Calculated properties

formula & space group & method & mean atomic volume [Å^3/atom] & measured \\
\hline
Si4 Ta1 W1 & P4/mmm & rev-vdW-DF2 & 14.1 & - \\
KZnAs & Pnma & HSE06+D3 & 20.9 & KZnAs (P63/mmc): volume = 26.43 Å³/atom (diffraction) \\